orthorhombic ordered In0.5Ga0.5Se [#51], lead at the indium position, 1 out of 8
functional: B1WC
calculated gap between filled and empty levels: 0.000 eV

orthorhombic intermetallic CaIn5 [#65]
functional: r²SCAN
states at the Fermi level: 0.40 per eV per atom

hexagonal intermetallic Mg2ZrZn6 [#191]
functional: r²SCAN
volume: 17 Å³/atom

α-Sr3(PO4)2 [R-3m], O vacancy, site 18h at 0.16 0.84 0.57
functional: DD-RSH-CAM
remark: further charges may be stable
transition level above valence band (+2/0): 4.84 eV
transition level below conduction band (+2/0): 4.74 eV

tetragonal ordered Hf0.75Ti0.25O2 [#121], n-type conduction
functional: r²SCAN+SOC
Seebeck coefficient at 600 K (doping 1e+18 per cm³): -760 μV/K
Seebeck coefficient at 600 K (doping 1e+19 per cm³): -562 μV/K
Seebeck coefficient at 600 K (doping 1e+20 per cm³): -364 μV/K
Seebeck coefficient at 600 K (doping 1e+21 per cm³): -170 μV/K

triclinic La3Mo2O10 (lanthanum molybdenum oxide) [#1]
functional: r²SCAN+U
mean Bader charge (La): 2.21 e
mean Bader charge (Mo): 2.71 e
mean Bader charge (O): -1.21 e

SrAu2 [P6/mmm]
functional: r²SCAN
formation energy: -0.8 eV/atom

Ga2SbP [P-4m2], holes
functional: HSE06+SOC
highest power factor over relaxation time (300 K): 5.2 ×10¹⁰ W/(m K² s)
highest power factor over relaxation time (600 K): 21 ×10¹⁰ W/(m K² s)
highest power factor over relaxation time (900 K): 48 ×10¹⁰ W/(m K² s)

tetragonal MgMnGaO4 (magnesium manganese gallium oxide) [#91]
functional: r²SCAN+U
nearest neighbours (Mn–O): 1.93 Å
nearest neighbours (Ga–O): 1.94 Å
nearest neighbours (Mg–O): 1.96 Å

Si3Ge(110) [diamond structure (100)] on an InPO4(011) substrate
functional: r²SCAN+rVV10
shortest distance across: 1.69 Å
interface dipole: -0.95 eV

Cr on 6H-SiC(000-1)
functional: r²SCAN
interface energy: 2.48 J/m²

Ni3Pt4Zn [I4/mmm]
functional: r²SCAN
states at the Fermi level: 0.75 per eV per atom

triclinic intermetallic Pd7PtAu4 [#2]
functional: r²SCAN
nearest neighbours (Pd–Au): 2.76 Å
nearest neighbours (Pd–Pd): 2.76 Å
nearest neighbours (Pd–Pt): 2.79 Å

tetragonal intermetallic NiCuSn [#131]
functional: r²SCAN
interband ε2 (3 eV): 11
interband ε2 (5 eV): 8.0

orthorhombic Fr2Rh3S4 (francium rhodium sulfide) [#69]
functional: r²SCAN+rVV10
net magnetic moment: 0.3 μB/atom

tetragonal SiTe2 [#122]
functional: GGA-PBEsol
shear modulus (Hill average): 9.81 GPa
Young's modulus (Hill average): 24.71 GPa
elastic constant C11: 35.14 GPa
elastic constant C12: -2.24 GPa
elastic constant C13: 17.59 GPa
elastic constant C33: 25.40 GPa

orthorhombic KAlO2, zinc at the aluminum position
functional: r²SCAN, against HSE06's band edges
defect's acceptor level, above the valence-band top: 2.06 eV
defect's deepest level, from the nearer band edge: 2.06 eV
peak of the defect's emission: 2.87 eV
defect's classical barrier to capture: 2.22 eV

orthorhombic MgFe2O(PO4)2 [#62]
functional: r²SCAN+U
field gradient Vzz (Mg): 0.45 ×10²¹ V/m²
field gradient's asymmetry (Mg): 0.18
quadrupole coupling size (Mg): 2.14 MHz
highest NQR line (Mg): 0.638 MHz

NiAs-type FeSb
functional: r²SCAN+SOC
orbital moments (spins along c, Fe): 0.095 μB

monoclinic KTi(SO4)2·H2O [#11]
functional: HSE
calculated least direct gap: 3.26 eV

Ti2AlN(0001)/CaNb2O4(010) interface
functional: r²SCAN+rVV10 with HSE06 band edges
remark: this method failed a lab check: a barrier's change between two metals on one substrate
electron barrier: 2.07 eV
hole barrier: 0.03 eV

tetragonal intermetallic NbPd6Al [#123]
functional: r²SCAN
remark: metallic, and in good metals electrons carry most of the heat
bulk over shear modulus: 2.25
longitudinal sound speed: 5.46 km/s
transverse sound speed: 2.89 km/s
mean sound speed: 3.23 km/s
Debye temperature: 391 K
minimum lattice thermal conductivity: 1.0 W/(m K)

tetragonal ordered MgTe0.75Se0.25 [#115], (100)-oriented surface, atoms: as cut
functional: HSE06, as a correction to r²SCAN+rVV10
surface ionisation energy by HSE06: 5.45 eV
surface electron affinity by HSE06: 2.29 eV

K2CuP2O7 [Pnma]
functional: r²SCAN+U
volume: 15 Å³/atom
experiment: K2CuP2O7 (P-421m): volume 14.76 Å³/atom (100 K, diffraction)

monoclinic Ag2HgGeSSe3 [#8], (010)-oriented surface, thickness t = 16.6 Å
functional: MS-B86bl
surface ionization energy: 5.7 eV

monoclinic SnPt3S8 (tin platinum sulfide) [#10], ultrathin sheet, 1L
functional: HSE06+D3
mean distance to the nearest neighbour: 2.385 Å
height between the outermost atoms: 2.807 Å
lattice constant a: 3.547 Å
lattice constant b: 12.23 Å

scheelite-type ZrGeO4, biaxial ε∥ = +1.6%, (100) plane
functional: GGA-PBEsol
lowest optical phonon at the zone centre (negative if imaginary): 156.9 cm⁻¹

Mg14BiSb [P-6m2], 121Sb Mössbauer spectrum
functional: r²SCAN
isomer shift against InSb (Sb): -0.95 mm/s
quadrupole coupling (Sb): -2.29 mm/s
field gradient Vzz (Sb): 5.23 ×10²¹ V/m²
field gradient's asymmetry (Sb): 0.00

triclinic ZnAl2SeTe3 [#1], -1.5% axial strain in the [001] direction
functional: r²SCAN
energy relative to the unstrained cell: 1.230 meV/atom
uniaxial stress, positive in tension: -0.895 GPa

tetragonal intermetallic TiNiAu [#107]
functional: r²SCAN+rVV10
work of adhesion to Zn(0001) by r2SCAN+rVV10: 2.74 J/m²

Ca2Ni2Ge [C2/c]
functional: r²SCAN
electrons per atom (filled shells, Ni 3d): 9.0
band centre from the Fermi level (filled shells, Ni 3d): -1.72 eV
electrons per atom (filled shells, Ge 4s): 1.6
band centre from the Fermi level (filled shells, Ge 4s): -8.92 eV
electrons per atom (filled shells, Ge 4p): 3.7
band centre from the Fermi level (filled shells, Ge 4p): -3.03 eV

SrAl2S4 [Fddd], (001) surface, ending in half a plane of Sr over S
functional: r²SCAN
mean surface energy: 0.52 J/m²
empty surface states below conduction bottom: 0.57 eV
mean tensile surface stress averaged over directions: -0.4 N/m